Computed values

* 1T-HfS2 in P-3m1, +3% uniaxial strain along [1-100]: QSGW computed band-gap energy 2.29 eV [observed: unstrained HfS2 (P-3m1): band gap = 2.0 eV (indirect)]
* ZnCoMn₂ in P4mm, No. 99: HSE06 hybrid DFT computed band-gap energy 0.00 eV
* SnGaCuTe₄ in I-4, No. 82: HSE06 hybrid DFT computed band-gap energy 0.95 eV
* SnSc₄Se₃ in Cmmm, No. 65: HISS computed band-gap energy 0.00 eV
* Ga₅N₄Sb in Cm, No. 8: HSE06 hybrid DFT computed band-gap energy 0.00 eV
* CaRbSb in P4/nmm, No. 129: HSE06 hybrid DFT computed band-gap energy 2.15 eV
* Ca₂SrRb₃Cl₉ in P-3m1, No. 164: HSE06 hybrid DFT computed band-gap energy 6.24 eV
* B₀.₉₆₉Ga₀.₀₃₁P in F-43m, No. 216, randomly substituted solid solution: HSE06 hybrid DFT computed band-gap energy 1.92 eV
* In₂Ba₃Ge₂ in Immm, No. 71: HSE06 hybrid DFT computed band-gap energy 0.00 eV
* SrB4O7 in Pmn21: r2SCAN0 computed band-gap energy 10.50 eV [observed: optical gap = 10.33 eV (orthorhombic Pmn21, optical absorption edge)]
* InHf₂C MAX phase in P6₃/mmc, No. 194, under 16 GPa pressure: HISS computed band-gap energy 0.00 eV [observed: InHf2C (211 MAX phase, P63/mmc) at ambient pressure: band gap = 0 eV (a metal, no gap)]
* YKGe₂Cl₈ in P-1, No. 2: HSE06 hybrid DFT computed band-gap energy 4.47 eV
* C22H10Cl4N2 in P-1, at 2 GPa: HSE06+D3(BJ) computed band-gap energy 2.00 eV
* KCaAs in P4/nmm: r2SCANh computed band-gap energy 2.31 eV
* In₃Rh₄Sc in R-3m, No. 166, strained +6.75% in shear between [1-100] and [0001]: r2SCAN+SOC computed band-gap energy 0.00 eV
* B₄Al₃Sb₄As₃ in R3m, No. 160: DFT-LDA computed band-gap energy 0.00 eV
* CrPdF₆ in R-3, No. 148: HSE06 hybrid DFT computed band-gap energy 2.38 eV
* Al₆N₅P in R3, No. 146: r2SCAN meta-GGA computed band-gap energy 3.25 eV
* Be₅Ag₂S₆ in P-4m2, No. 115: HSE06 hybrid DFT computed band-gap energy 2.03 eV
* PbLi₂GeS₄ in I-42m, No. 121: WC computed band-gap energy 2.06 eV [observed: band gap = 2.41 eV]
* GaLi₂GeO₃N in Ama2, No. 40: HSE06 hybrid DFT computed band-gap energy 4.50 eV
* ZnLiNa₂Cl₅ in Cmc2₁, No. 36: HSE06 hybrid DFT computed band-gap energy 5.64 eV
* BaRhIn3Sn in Pmma: HSE06 hybrid DFT computed band-gap energy 0.00 eV
* SnAuSb in P2₁3, No. 198, biaxially strained by +3% in the (001) plane: HSE06 hybrid DFT computed band-gap energy 0.00 eV